First-principles data

cubic Laves phase ZrV2
functional: revPBE
volume: 16.9 Å³/atom
measured: volume = 17.01 Å³/atom (diffraction)